According to r2SCAN+rVV10, tetragonal Hg$_5$As$_2$Br$_4$ in #82 has a formation energy from the elements of -0.32 eV atom⁻¹.
According to WC, cubic ordered Zn$_{0.25}$Cd$_{0.75}$O in #215 has a θ$_D$ from the mean sound velocity of 227.0 K.
At the r2SCAN+rVV10 level, Zr5CuSb3 in P63/mcm shows a density ρ of 7.94 g/cm3, a ΔE vs. competing phases of -64 meV atom⁻¹, a cohesive energy of the solid of 5.52 eV atom⁻¹ and a density of states at the Fermi level of 0.45 per eV per atom.
At the r2SCAN, from the Fermi surface level, hexagonal yttrium disilicide shows a ⟨ħω_p⟩ of 7.08 eV.
At the r2SCAN+rVV10 level, cubic ThHg in #221 shows a volume per atom of 27.5 Å³/atom.
At the DFT-PBEsol level, L11 PtCu in R-3m (+2% biaxial strain in the (0001) plane) shows a frequency of the lowest Γ-point optical mode (negative values denote imaginary frequencies) of 120.9 cm-1, an ab-plane electron-phonon resistivity at 300 K of 3.102 μΩ-cm, a phonon-limited resistivity along the c axis at 300 K of 5.827 μΩ-cm, a total EPC strength λ of 0.153 and an electronic mean free path at T = 300 K of 26.36 nm.
According to PET-OMat-S+D3(BJ) (machine-learned potential), antifluorite Rb2Se in Fm-3m (-2.25% biaxial strain in the (001) plane) has a total energy per atom referenced to zero strain of 3.673 meV atom⁻¹ and an average in-plane normal stress (+ tensile, − compressive) of -0.633 GPa.
Experimentally, SiC (F-43m) at ambient pressure has a volume of 10.35 Å³/atom (diffraction). At the PET-OMat-S (machine-learned potential) level, 3C-SiC in F-43m (at 6 GPa) shows a volume per atom of 10.2 Å³/atom.